Computed values

tetragonal CuIn$_{2}$Zr [P4/mmm, no. 123]
functional: r2SCAN
reflectance (450 nm): 50 %
reflectance (550 nm): 51 %
reflectance (633 nm): 45 %
reflectance (650 nm): 44 %

V$_{3}$B$_{4}$ (110) (Immm)/ScVO$_{4}$ (100) (I4$_{1}$/amd)
functional: r2SCAN+rVV10
shortest distance across: 1.50 Å
interface dipole: -0.25 eV

amorphous La-Al-Zr-O (cation ratio La:Al:Zr = 56:33:11)
functional: r2SCAN+rVV10
remark: a learned potential made the glass; this method failed its lab check; its conductivities tend to be low
Allen-Feldman thermal conductivity (600 K): 0.877 W/(m K)

Cd2FeGeO4 [P1]
functional: HSE06
sizes of the largest moments within atomic spheres (Fe): 3.39 μB

triclinic niobium pentaiodide (NbI$_{5}$) [P$\bar{1}$, no. 2]
functional: HSE06
calculated least direct gap: 1.41 eV
calculated band gap with spin-orbit coupling: 0.99 eV
calculated least direct gap with spin-orbit coupling: 1.11 eV
experiment: NbI5 (phase not stated): band gap = 1.0 eV

Cu6InGe [Pmm2]
functional: r2SCAN
states at the Fermi level: 0.29 per eV per atom

rhombohedral GaInSc$_{4}$Zn$_{2}$ (0001) surface [R$\bar{3}$m, no. 166], top layer Zn, then Sc
functional: r2SCAN
work function: 4.28 eV

monoclinic C$_{12}$H$_{17}$KO [P2$_{1}$, no. 4]
functional: r2SCAN+rVV10
remark: elastically unstable
density: 1.24 g/cm³

orthorhombic AlAuSe$_{2}$ [Ibam, no. 72], point defect Ni$_{Al}$
functional: r2SCAN+rVV10 with HSE06 band edges
unpaired electrons (charge -1): 2
unpaired electrons (charge -2): 1

tetragonal CuNi$_{4}$Pt$_{5}$ [P4/mmm, no. 123]
functional: BEEF-vdW
density of states within about 0.2 eV of the Fermi level: 1.253 states/eV per atom
spin polarisation near the Fermi level: -45.17 %
largest spin moment on one atom: 0.671 μB

PrFeSi2 [Cmcm]
functional: PBEsol
volume: 16.4 Å³/atom
experiment: volume = 17.55 Å³/atom (diffraction)

trigonal As$_{2}$C$_{2}$HfV$_{3}$ [P3m1, no. 156]
functional: r2SCAN
reflectance (450 nm): 43 %
reflectance (550 nm): 51 %
reflectance (633 nm): 54 %
reflectance (650 nm): 55 %

tetragonal Nb$_{5}$Sb$_{4}$ [I4/m, no. 87], Sb 3d, reference: antimony, in space group 166
functional: r2SCAN
binding energy from the Fermi level: 527.50 eV
binding energy shift: -0.70 eV
initial state part of the shift: -0.87 eV
screening part of the shift: 0.17 eV

orthorhombic ordered W$_{0.5}$Mo$_{0.5}$O$_{2}$ [Cmmm, no. 65]
functional: r2SCAN+U, with HSE06's ε∞
static dielectric constant: 31.6

triclinic BaP$_{10}$Si$_{7}$ [P1, no. 1]
functional: r2SCAN+rVV10
bulk modulus: 62 GPa

orthorhombic Er5CoSb2 [Pnma]
functional: r2SCAN+rVV10
states at the Fermi level per eV per atom of its element (Er 5d): 0.66
states at the Fermi level per eV per atom of its element (Co 3d): 0.33
states at the Fermi level per eV per atom of its element (Sb 5s): 0.007
states at the Fermi level per eV per atom of its element (Sb 5p): 0.095

hexagonal Ca$_{3}$CuGe$_{2}$In$_{3}$ [P$\bar{6}$2m, no. 189]
functional: r2SCAN
plasma frequency: 3.24 eV
rms Fermi velocity: 6.87 ×10⁵ m/s
resistivity times mean free path: 33.6 ×10⁻¹⁶ Ω m²
lowest plasma frequency: 3.07 eV
highest plasma frequency: 3.55 eV
resistivity times mean free path along best axis: 25.8 ×10⁻¹⁶ Ω m²

monoclinic Ca$_{4}$GeN$_{4}$ (001) surface [P2$_{1}$/c, no. 14], top layer Ca, then N, from the bulk band edges
functional: r2SCAN
surface ionization energy: 2.27 eV

trigonal O$_{6}$Sn$_{2}$Zr [P$\bar{3}$1m, no. 162], at a temperature of 300 K
functional: r2SCAN
lattice thermal conductivity within one 100 nm grain (a): 9.7 W/(m K)
lattice thermal conductivity within one 100 nm grain (b): 9.7 W/(m K)
lattice thermal conductivity within one 100 nm grain (c): 9.0 W/(m K)

triclinic In$_{2}$S$_{2}$Te$_{2}$Zn [P1, no. 1]
functional: HSE06+SOC
undoped conductivity over relaxation time (900 K): 0.00011 ×10¹⁸ per Ω m s

triclinic C$_{20}$H$_{28}$N$_{2}$O$_{4}$ [P$\bar{1}$, no. 2]
functional: r2SCAN+rVV10 shifted to the HSE06 gap
onset of direct absorption at 1 per μm: 3.70 eV
calculated onset above band gap: 0.15 eV
onset of direct absorption at 10 per μm: 3.70 eV
direct absorption at 589 nm: 0.00 per μm
efficiency of an ideal solar cell 0.5 μm thick by direct absorption: 0.5 %

cubic CoCuSnTi [F$\bar{4}$3m, no. 216]
functional: HSE06
remark: doubtful: it includes the strain energy of another functional's geometry
formation energy: -0.15 eV/atom

rhombohedral N$_{3}$PPu$_{3}$ [R$\bar{3}$, no. 148]
functional: r2SCAN
magnetisation: 1.09 T

4H-SiC [P63mc], P on C's site next to Si on C's site
functional: r2SCAN
lowest energy found relative to the nearest pair (charge +1, 4.35 Å apart): 0.02 eV
lowest energy found relative to the nearest pair (charge +1, 4.36 Å apart): -0.04 eV